Computed values

When Mn2Sb (P4/nmm) is measured, the volume is 18.17 Å³/atom (diffraction). DFT (r2SCAN) gives tetragonal Mn2Sb (P4/nmm) a mean atomic volume of 18.8 Å^3/atom.
DFT (r2SCAN) gives orthorhombic IrZnGa2 (Cmcm, No. 63) an elastic tensor component C44 of 30.7 GPa, an elastic tensor component C55 of 82.0 GPa and an elastic tensor component C66 of 65.4 GPa.
r2SCAN+rVV10 gives melt-quenched amorphous 53.6La2O3–40HfO2–6.4Ta2O5 (mol%) (remark: a learned potential made the glass; this method failed its lab check; its conductivities tend to be low) a thermal conductivity at 100 K from Allen-Feldman theory of 0.421 W/m·K, a thermal conductivity at 150 K from Allen-Feldman theory of 0.556 W/m·K, a thermal conductivity at 200 K from Allen-Feldman theory of 0.648 W/m·K, a thermal conductivity at 250 K from Allen-Feldman theory of 0.709 W/m·K, a thermal conductivity at 400 K from Allen-Feldman theory of 0.799 W/m·K and a thermal conductivity at 500 K from Allen-Feldman theory of 0.825 W/m·K.
DFT (r2SCAN) gives a dilute Au dopant in fcc Pd (remark: it replaces Pd) an impurity solution energy relative to its pure element of -0.15 eV, a solution energy at the solubility limit of 0.07 eV and a solute-induced volume change of 2.4 Å³ per solute atom.
DFT (r2SCAN) gives PtAu7Zn4 (P-1) a Fermi-level density of states g(EF) in the presence of SOC of 0.30 per eV per atom.
DFT (r2SCAN) predicts that orthorhombic Ta5Au (Cmmm, No. 65) has a unit cell dimension a of 4.631 Å, a b of 13.48 Å, a c-axis length of 3.407 Å, a ρ_calc of 17.20 g cm⁻³ and a mean nearest-neighbour (NN) spacing of 2.808 Å.
DFT (r2SCAN) gives HfZrO4 (I41/a, No. 88) a mean atomic volume of 11.2 Å^3/atom.
DFT (r2SCAN) gives Na3SbO4 (P2/c) (at 600 K) a lattice thermal conductivity along the a axis of 1.8 W/m·K, a lattice thermal conductivity κl in the b direction of 1.5 W/m·K and a lattice thermal conductivity along the c axis of 2.1 W/m·K.
r2SCAN+rVV10 predicts that Y8BiAs3Te4 (R-3m) has a Fermi-level density of states g(EF) in the presence of SOC of 0.37 per eV per atom.
DFT (r2SCAN) gives δ-WC (+2.4% uniaxial strain along [0001], other dimensions held) a lowest zone-center optical phonon frequency (negative if imaginary) of 508.3 1/cm.
DFT (r2SCAN) gives monoclinic Ba3PdIn3 (C2/m, No. 12) a resistivity × MFP, worst axis of 68.3 ×10⁻¹⁶ Ω m².
r2SCAN+rVV10 predicts that MoSe2 monolayer on a NbSe2 electrode has a Wad (unrelaxed) of 0.309 J m-2, a vertical separation dz at the interface of 3.40 Å, a work function Φ of the contact of 5.81 eV and a change in vacuum level upon adsorption of the 2D material of -0.337 eV.